{"formula": "calcite-type BO3Sc", "xc": "r2SCAN meta-GGA", "mean atomic volume [Å3/atom]": 10.0, "experimental value": "volume = 9.93 Å³/atom (diffraction)"}
{"formula": "hexagonal La2O3", "sg": "#164", "xc": "GGA-PBEsol", "mean atomic volume [Å3/atom]": 15.9, "experimental value": "La2O3 (Ia-3): volume = 18.62 Å³/atom (diffraction)"}